{"compound": "Co2Ni2BeB4", "space_group": "Immm", "method": "PBEsol", "mean linear thermal expansion coefficient at 300 K (full QHA, PBEsol) [ppm/°C]": 7.4, "PBEsol thermal expansion mode cancellation ratio −α_neg/α_pos at 300 K [%]": 2}
{"compound": "PbSe", "space_group": "Cmcm", "method": "r2SCAN+rVV10", "magnetization M [Bohr magnetons per atom]": 0.0}
{"compound": "Nb2ZrTiN4", "space_group": "P4mm", "system": "on the lattice of Hf2ZrTiN4", "method": "r2SCAN", "calculated electronic band gap [eV]": 0.0}
{"compound": "Al2NP(100) surface", "space_group": "P-4m2", "system": "12.4 Å thick film", "method": "r2SCAN", "surface energy σ [J m-2]": 1.0}
{"compound": "NaB3O5", "space_group": "Pc", "method": "PBE", "mass density [g/cm3]": 2.35, "E_coh [eV/atom]": 6.30, "expt.": "(Na2O)0.25(B2O3)0.75 (alloy, amorphous): density = 2.266 g/cm³ (annealed glass, batch composition, Archimedes in kerosene)"}
{"compound": "beta-brass (CuZn)", "space_group": "Pm-3m", "method": "r2SCAN", "C44 [GPa]": 98.98, "Drude ħω_p (rms average over x, y and z) [eV]": 9.887, "directionally averaged resistivity–mean free path product [10⁻¹⁶ Ω m²]": 7.109, "isotropic Poisson ratio (VRH)": 0.361, "expt.": "C44 = 82.4 GPa (experiment), Poisson's ratio = 0.356 (298 K, adiabatic, Hill average of single-crystal elastic constants, ultrasonic)"}
{"compound": "zinc-blende GaSb", "method": "PET-OMAD-S (machine-learned potential)", "G_Hill [GPa]": 26.07, "VRH Young's modulus [GPa]": 66.22, "C11 [GPa]": 70.71, "C12 [GPa]": 36.60, "C44 [GPa]": 34.65, "isotropic Poisson ratio (VRH)": 0.270, "expt.": "shear modulus = 34.2 GPa (isotropic average of measured elastic constants), Young's modulus = 85 GPa (polycrystal, 298 K), C11 = 88.39 GPa (single crystal, 298 K), C12 = 40.33 GPa (298 K, ultrasonic wave velocities), C44 = 43.3 GPa (zincblende, single crystal), Poisson's ratio = 0.31 (zincblende)"}
{"compound": "3C-GaP", "method": "PBE", "calculated electronic band gap [eV]": 1.6, "expt.": "band gap = 2.26 eV (cubic, 300 K)"}
{"compound": "CsPbI2Br perovskite", "space_group": "P4/mmm", "method": "r2SCAN+rVV10", "magnetization M [Bohr magnetons per atom]": 0.0}
{"compound": "GaVMoO7", "space_group": "Ama2", "method": "PBE", "E_form [eV/atom]": -2.0}
{"compound": "2H-SiC", "space_group": "P63mc", "system": "biaxial ε_∥ = +2%, (0001) plane", "method": "r2SCAN+D4", "calculated lowest direct bandgap [eV]": 4.217, "expt.": "unstrained SiC (cubic, F-43m): smallest direct gap = 6.0 eV (300 K)"}
{"compound": "osbornite (TiN)", "system": "[110] axis strained uniaxially by -1.2%", "method": "SevenNet-0 (machine-learned potential)", "lowest optical phonon frequency at Γ (imaginary shown as negative) [1/cm]": 490.1}